Q: What does LDA give for KAlS₂ in P4̄m2?
A: The lowest Γ-point phonon frequency excluding acoustic modes (imaginary reported as negative) is 76.99 1/cm.

Q: What does r2SCAN+U shifted to the HSE06 gap give for FeSn₂F₁₁ in Ibam?
A: The lowest photon energy with direct absorption coefficient α_dir ≥ 1 μm⁻¹ is 4.70 eV, the theoretical offset of the absorption onset above the band gap is 0.04 eV, the lowest photon energy with direct absorption coefficient α_dir ≥ 10 μm⁻¹ is 5.51 eV, the direct optical absorption coefficient α at λ = 589 nm is 0.00 per μm and the ideal solar cell efficiency for a 0.5 μm thick absorber with direct absorption only is 0.0 %.

Experimentally, UCu2Ge2 (I4/mmm) has a saturation moment per atom of 0.348 μB (single crystal, 2 K, SQUID magnetometry).
Q: What does PBEsol+SOC give for UCu₂Ge₂ in P4/nmm?
A: The net magnetization is 0.38 Bohr magnetons per atom.

Q: What does HSE06 give for V₄SbTe₈ in F4̄3m?
A: The theoretical energy gap is 0.00 eV.

Q: What does r2SCAN give for MgS₂O₇ in P1̄?
A: The bulk modulus B0 is 37 GPa.

Task: estimate the r2SCAN result for ScMgZn4 in F-43m.
Answer: shear modulus 47.5 GPa, elastic modulus (E) 120 GPa, Poisson ratio 0.26, crystal density 5.61 g cm⁻³, K 83.0 GPa and universal elastic anisotropy (AU) 0.68

Q: What does r2SCAN give for Ba₆Mg₅In in Immm (remark: metallic, and in good metals electrons carry most of the heat)?
A: The B/G is 1.53, the longitudinal sound velocity is 3.06 km/s, the transverse wave speed cT is 1.81 km/s, the average sound velocity is 2.01 km/s, the T_Debye is 173 K and the minimum lattice thermal conductivity is 0.31 W m⁻¹ K⁻¹.

Task: estimate the r2SCAN result for Zr₂NiSi in Amm2.
Answer: C11 207 GPa, C12 138 GPa, C13 93.5 GPa, C22 176 GPa, C23 99.5 GPa and C33 245 GPa